{"compound": "Fm3̄m Pt(100) on a P6₃mc InN(101̄0) substrate, coincidence cell 3", "method": "r²SCAN+rVV10", "d_min (film–substrate) [angstrom]": 2.06, "interface dipole (ID) [eV]": 1.08}
{"compound": "Ca3AsP", "space_group": "P21/c", "system": "holes", "method": "r²SCAN + spin-orbit coupling", "remark": "The undoped crystal's own electrons and holes change the coefficient by 10 μV/K or more up to 10¹⁸ per cm³ at 900 K, and the second set's often at heavier doping and lower temperature too. Those values hang on the gap, and on giving electrons and holes the same relaxation time. r2SCAN usually makes a gap too narrow. HSE06 gives these bands a gap of 1.48 eV", "peak relaxation-time-normalized power factor at 300 K [×10¹⁰ W/(m K² s)]": 8.4, "peak relaxation-time-normalized power factor at 600 K [×10¹⁰ W/(m K² s)]": 24, "peak relaxation-time-normalized power factor at 900 K [×10¹⁰ W/(m K² s)]": 34}
{"compound": "tetragonal HfCuSi₂", "space_group": "P4/nmm", "system": "+1.2% biaxial strain parallel to (001)", "method": "DFT (PBEsol)", "lowest Γ-point phonon frequency excluding acoustic modes (imaginary reported as negative) [cm⁻¹]": 106.3}
{"compound": "rhombohedral Sn₄SSeTe₂", "space_group": "R3̄m", "system": "6 GPa", "method": "DFT (PBEsol)", "average volume per atom [Å³ per atom]": 25.3}
{"compound": "SrPtAs", "space_group": "P63/mmc", "method": "SCAN", "computed band gap E_g [eV]": 0.00, "experiment": "band gap 0 eV (a metal, no gap)"}
{"compound": "monoclinic Ba₂AgZn₆Al", "space_group": "C2/m", "method": "DFT (r2SCAN)", "remark": "metallic, and in good metals electrons carry most of the heat", "K/G": 2.68, "longitudinal acoustic velocity [km/s]": 3.55, "shear sound velocity [km/s]": 1.77, "average sound speed v_avg [km/s]": 1.99, "θ_D [K]": 208, "κ_L,min [W/m-K]": 0.49}
{"compound": "SrCaNF", "space_group": "R3m", "method": "DFT (r2SCAN)", "electron DOS effective mass [m_e]": 0.43, "effective density of states in the conduction band at 300 K [per cm³]": 7e+18, "energy of the next conduction band above the lowest one [eV]": 2.68, "effective hole mass [m_e]": 5.6, "valence band DOS mass [m_e]": 26, "VB effective density of states at 300 K [per cm³]": 3.3e+21}
{"compound": "monoclinic Ba₂Cu₂In", "space_group": "C2/c", "method": "DFT (r2SCAN)", "ε′(633 nm)": -9.0, "imaginary dielectric function ε_2(633 nm)": 12}
{"compound": "triclinic perovskite BiNiO₃", "method": "HSE06, on the structure from r²SCAN+U", "HSE06 electronic dielectric constant": 6.69}
{"compound": "tetragonal Ni₉CuGa₂", "space_group": "P4/mmm", "method": "DFT (r2SCAN)", "density of states at the Fermi energy [per eV per atom]": 0.68}
{"compound": "triclinic CsPuBr₂Cl₆", "space_group": "P1̄", "method": "r²SCAN+rVV10 shifted to the HSE06 gap", "long-wavelength refractive index": 1.99, "clamped-ion dielectric permittivity ε(∞)": 3.96, "real refractive index (589 nm)": 2.11, "long-wavelength birefringence": 0.307, "birefringence value (Δn) at λ = 589 nm": 0.408, "direct absorption edge (α = 1 μm⁻¹) [eV]": 1.91}
{"compound": "monoclinic La₈CoRuRh₂", "space_group": "P2/m", "system": "(001) slab, terminated by 2 La over 2 Rh", "method": "DFT (r2SCAN)", "E_vac − E_F [eV]": 2.48}